DFT results

| formula | space group | case | method | result | measured |
|---|---|---|---|---|---|
| HfFe4Si2 | Pnnm | - | DFT (r2SCAN) | ρ_calc 8.37 g/cm3; cohesive energy Ec 5.28 eV atom⁻¹; DOS at EF 0.42 per eV per atom | - |
| Be11SiB2C4 | Pmmn | - | r2SCAN+rVV10 | mean atomic volume 7 A^3/atom | - |
| Cs2HfF6 | P-3m1 | - | r2SCAN+rVV10 | mean atomic volume 19 A^3/atom | volume 19.65 Å³/atom (diffraction) |
| alpha-GaPO4 | P3121 | +1.5% biaxial strain in the (0001) plane | DFT-PBE | energy relative to the unstrained structure 0.845 meV atom⁻¹; average in-plane normal stress (+ tensile, − compressive) 0.974 GPa | - |
| LiMoO3 | Imm2 | - | DFT (r2SCAN) | total magnetic moment per atom 0.0 μ_B/atom | - |
| NiSe | - | sheet, +4% biaxial strain in its plane | DFT-PBE | E_vac − EF 4.7 eV | - |
| SiGe | P-6m2 | under biaxial strain of -2.4% in the (10-10) plane | DFT-PBEsol | isotropic shear modulus μ (Hill approximation) 52.62 GPa; Hill Young's modulus EH 133.2 GPa; energy relative to the unstrained structure 14.97 meV atom⁻¹; average in-plane normal stress (+ tensile, − compressive) -4.777 GPa; Poisson's ratio from the Hill-averaged bulk and shear moduli 0.265; aggregate compressional wave velocity VP 6.352 km/s | - |
| ZrTa2AlC2 | P63/mmc | - | DFT (r2SCAN) | ρ_calc 10.02 g/cm3; formation energy ΔEcp relative to the most competing phases 6 meV atom⁻¹; cohesive energy Ec 7.48 eV atom⁻¹; DOS at EF 0.24 per eV per atom | - |
| Co2ZrSi2 | I4/mmm | - | rev-vdW-DF2 | electronic DOS in a window of about ±0.2 eV centered on the Fermi energy 0.519 states/eV per atom | - |
| BaAuP | P6_3/mmc | - | DFT-PBEsol | electronic DOS in a window of about ±0.2 eV centered on the Fermi energy 0.153 states/eV per atom; isotropic shear modulus μ (Hill approximation) 36.74 GPa; Hill Young's modulus EH 93.30 GPa; elastic constant C11 133.5 GPa; elastic constant C12 43.73 GPa; elastic constant C13 44.19 GPa | - |
| CaY3Pd4 | Im-3m | - | DFT-PBEsol | ρ_calc 7.35 g/cm3; DOS at EF 0.54 per eV per atom | - |
| LaNi4Pd | Cmmm | - | DFT-PBE | ρ_calc 8.70 g/cm3; formation energy ΔEcp relative to the most competing phases 9 meV atom⁻¹; cohesive energy Ec 4.85 eV atom⁻¹; DOS at EF 0.98 per eV per atom | - |